Simulation summary

According to Stillinger-Weber (force field), orthorhombic HgZn3Se3Te [Imm2] (remark: without LO-TO splitting) has a top zone-centre optical mode of 314 cm-1.
At the PET-OMAD-S (machine-learned potential) level, rock-salt HfN [Fm-3m] (+3.6% shear strain between [110] and [001]) (remark: without LO-TO splitting) shows a top zone-centre optical mode of 517 cm-1.
At the Stillinger-Weber (force field) level, Cd3Zn3S2Te4 [Cm] (+0.5% biaxial strain in the (001) plane) (remark: without LO-TO splitting) shows a top zone-centre optical mode of 396 cm-1.
At the revTPSS level, cubic NbCoNiAl [F-43m] (remark: doubtful: the cell isn't fully relaxed; without LO-TO splitting) shows a top zone-centre optical mode of 319 cm-1.
At the PBEsol level, orthorhombic Hg3ZnS2Te2 [Pmm2] (+2.4% biaxial strain in the (001) plane) (remark: without LO-TO splitting) shows a top zone-centre optical mode of 240 cm-1.
At the r2SCAN+D3(BJ) level, rhombohedral Se [R-3] (at 8 GPa) (remark: without LO-TO splitting) shows a top zone-centre optical mode of 227 cm-1. Experiment gives Se (trigonal, P3121) at ambient pressure a highest zone-centre phonon of 237 cm⁻¹ (A1 mode, Raman scattering).
At the r2SCAN+rVV10 level, rhombohedral PbSnTe2 [R3m] (remark: without LO-TO splitting) shows a top zone-centre optical mode of 138 cm-1. Experiment gives Pb0.5Sn0.5Te (alloy, cubic rocksalt, Fm-3m) a highest zone-centre phonon of 29.04 cm⁻¹ (5 K, inelastic neutron scattering).
At the r2SCAN level, orthorhombic LaCoRh [Imma] (remark: not the ground state; without LO-TO splitting) shows a top zone-centre optical mode of 236 cm-1.